First-principles data

A neutral indium vacancy (VIn) (site 2 of 3) in AlIn6Sb7 (I-4m2, #119) (supercell size: 28 atoms) was studied in DFT (PBEsol), where its calculated highest occupied to lowest unoccupied eigenvalue gap equals 0.000 eV.
CMgSc2Si (P4/mmm, #123) was studied in r2SCAN meta-GGA, where its V/N equals 16.8 Å^3/atom.
Within r2SCAN meta-GGA, CaLa2O6Si (R-3, #148) is found to have an electron band mass of 3.14 m0.
hexagonal Ta2AlC(0001) deposited on cubic InSb(111)A was studied in r²SCAN+rVV10, where its minimum interfacial distance equals 2.86 Å.
Within GW (G₀W₀@r²SCAN), Ba2CuNiO4 (C2/m, #12) is found to have a calculated E_gap of 2.11 eV.
Within r2SCAN meta-GGA, Ag2Mg2Sn2Sr (R-3m, #166) is found to have a ⟨q_Bader⟩(Sr) of 1.40 e, a ⟨q_Bader⟩(Mg) of 1.53 e, a ⟨q_Bader⟩(Ag) of -0.91 e and a ⟨q_Bader⟩(Sn) of -1.32 e.
CGe3Mo2Sn2 (Pmm2, #25) was studied in PET-OMat-S (machine-learned potential), where its lowest ω_opt(Γ) (< 0 if imaginary) equals -76.20 cm^-1.
Within r2SCAN meta-GGA, F4Zr (P21/c, #14) is found to have a bulk modulus B of 102 GPa.
Ga4O8Si (C2/m, #12) (temp. 300 K) was studied in r2SCAN meta-GGA, where its phonon frequency at which cumulative κ_lat reaches 50% of the total equals 86 cm^-1 and its phonon frequency at which cumulative κ_lat reaches 90% of the total equals 228 cm^-1.
PbZnSn2Se4 (Pmmm) was studied in r2SCAN meta-GGA, where its ρ_calc equals 6.688 g cm⁻³, its mean nearest-neighbour (NN) spacing equals 2.844 Å, its cell parameter a equals 4.077 Å, its unit-cell edge length b equals 5.987 Å, its c lattice constant equals 8.399 Å and its average of the 6 shortest interatomic distances from the Zn site equals 2.810 Å.
magnesite (CMgO3) ((0001) in-plane biaxial strain of +0.75%) was studied in GLLB-SC, where its harmonic average of the effective mass of holes over crystal directions equals 3.752 m0.
AgF11PdZr2 (C2/m, #12) was studied in r2SCAN meta-GGA, where its ρ_calc equals 4.32 g cm⁻³.
Within r²SCAN+rVV10 with HSE06 band edges, tetragonal AgAlSe2(110) on a rhombohedral RbHoO2(10-11) substrate (remark: 4f levels left out) is found to have a valence-band offset (film minus the substrate) of 0.95 eV and a conduction-band offset (film minus the substrate) of -1.81 eV.
MnHf5N6 (C2/m) was studied in r2SCAN meta-GGA, where its magnetization M equals 0.00 Bohr magnetons per atom.
KO10V4 (Cmcm, #63) was studied in r²SCAN+U, where its single-crystal elastic constant C44 equals 14.4 GPa, its single-crystal elastic constant C55 equals 23.8 GPa and its single-crystal elastic constant C66 equals 53.1 GPa.
I-42d CuAlSe2(110) on I-42d ZnSiAs2(110) was studied in r²SCAN+rVV10 (remark: not checked against measurements), where its valence-band offset (film minus the substrate) equals -0.18 eV and its conduction-band offset (film minus the substrate) equals 0.01 eV.
Ca6MgGa5 (Cmmm) was studied in r2SCAN meta-GGA, where its calculated E_gap equals 0.00 eV.
Within r²SCAN+rVV10, the (100) face of C8H10K2N2Zn (C2/c, #15) (top layer half a layer of K, then H, from the bulk band edges) is found to have a conduction band minimum below the vacuum level of 0.68 eV.
Within r²SCAN + SOC, electrons in the conduction band of BaCu2GeS3Se (P1, #1) (remark: The undoped crystal's own electrons and holes change the coefficient by 10 μV/K or more up to 10¹⁸ per cm³ at 900 K, and the second set's often at heavier doping and lower temperature too. Those values hang on the gap, and on giving electrons and holes the same relaxation time. r2SCAN usually makes a gap too narrow. HSE06 gives these bands a gap of 1.60 eV) is found to have a maximum PF/τ at 300 K of 2.8 ×10¹⁰ W/(m K² s), a maximum PF/τ at 600 K of 7.5 ×10¹⁰ W/(m K² s) and a maximum PF/τ at 900 K of 13 ×10¹⁰ W/(m K² s).
O11SnTa4 (P2/c, #13) was studied in r2SCAN meta-GGA, where its formation enthalpy equals -2.90 eV atom⁻¹.
P-type transport in BKS2 (R-3c, #167) was studied in HSE06 + SOC, where its Seebeck coefficient S at T = 300 K and doping concentration 1e+18 cm⁻³ equals 541 μV/K, its Seebeck coefficient S at T = 300 K and doping concentration 1e+19 cm⁻³ equals 344 μV/K, its Seebeck coefficient S at T = 300 K and doping concentration 1e+20 cm⁻³ equals 163 μV/K and its Seebeck coefficient S at T = 300 K and doping concentration 1e+21 cm⁻³ equals 39 μV/K.
When In2O7Si2 (C2/m) is measured, the volume is 11.89 Å³/atom (300 K, diffraction). thortveitite-type In2O7Si2 was studied in r²SCAN+rVV10, where its V/N equals 11.9 Å^3/atom.
Within r2SCAN meta-GGA, the germanium–zinc complex (GeAl–ZnAl) in sapphire (Al2O3) (remark: some electrons of Ge_Al–Zn_Al(-4) may be the host's own; Ge_Al–Zn_Al(-4) may not be converged; some electrons of Ge_Al(-3) may be the host's own) is found to have a complex binding energy ((Ge_Al–Zn_Al)^4- from Ge_Al^3- + Zn_Al^-, > 0 is attractive) of -0.93 eV.
Ni2ScZr2 (C2/m, #12) was studied in r2SCAN meta-GGA, where its bare intraband plasma frequency ħω_p equals 2.55 eV, its minimum unscreened ħω_p over polarizations equals 1.94 eV, its lowest plasmon energy ħω_pl equals 14.54 eV, its −ε1/ε2 at 633 nm equals 0.03, its solar absorptance αs (opaque) equals 42 % and its visible light transmission (VLT) through a 10 nm film equals 23 %.